RbMoO(PO4)Cl (P4/nmm) | r²SCAN+U with the gap of HSE06, with independent particles | film's extinction coefficient k at 248 nm: 0.28 | film's refractive index n at 248 nm: 1.98
AuPuO5 (P-1) | DFT-HSE06 | calculated band gap: 1.37 eV
MgMn5O8 (I-4m2), at 300 K | r²SCAN+U | frequency below which heat is carried in 100 nm grains (50%): 94 cm-1 | frequency below which heat is carried in 100 nm grains (90%): 331 cm-1
2H-SnS2 (P-3m1) | r²SCAN+D3 | electronic permittivity: 6.72 [measured: electronic permittivity 5.7 (along c)]
Ba6Te2Se3S (C2/m), at 600 K | r²SCAN+rVV10 | lattice thermal conductivity (a): 1.4 W/(m K) | lattice thermal conductivity (b): 1.6 W/(m K) | lattice thermal conductivity (c): 1.4 W/(m K)
NaLi2TaSi4O12 (P21), face: (1 0 0) | DFT-r2SCAN | mean surface energy of the equilibrium shape: 0.28 J/m² | share of the equilibrium shape on its main form of face: 86 % | share of the equilibrium shape on {100}: 6 %
La4GaBiN (Cmcm) | r²SCAN+rVV10 | bulk modulus: 59 GPa
La2Zn7In (P-4m2) | DFT-r2SCAN | resistivity at 300 K (a): 32 μΩ cm | resistivity at 300 K (c): 50 μΩ cm
AgIn6Sn2 (C2/m) | DFT-r2SCAN | states at the Fermi level: 0.43 per eV per atom
Hf6NiIr5 (Immm) | DFT-r2SCAN | reflectance (450 nm): 39 % | reflectance (550 nm): 42 % | reflectance (633 nm): 47 % | reflectance (650 nm): 49 %
Y2C electride (R-3m) | WC (remark: doubtful: it includes the strain energy of another functional's geometry) | energy of formation: -0.35 eV per atom
Mg3AuIn (C2/m) | DFT-r2SCAN | reflectance (450 nm): 76 % | reflectance (550 nm): 73 % | reflectance (633 nm): 68 % | reflectance (650 nm): 67 %
Sr2Au7Ga2 (C2/m) | DFT-r2SCAN | resistivity times mean free path along worst axis: 32.1 ×10⁻¹⁶ Ω m²
Rb2NaLaBr6 (P21/c) | r²SCAN+rVV10 | band centre from the valence band top (filled shells, Br 4p): -0.72 eV
KSbOSe (Cc) | DFT-HSE06 | calculated band gap: 2.46 eV
CrNi2Pd6 (Fmmm) | r²SCAN + spin-orbit coupling | orbital moments (spins along c, Ni): 0.087 μB | orbital moments (spins along a, Ni): 0.088 μB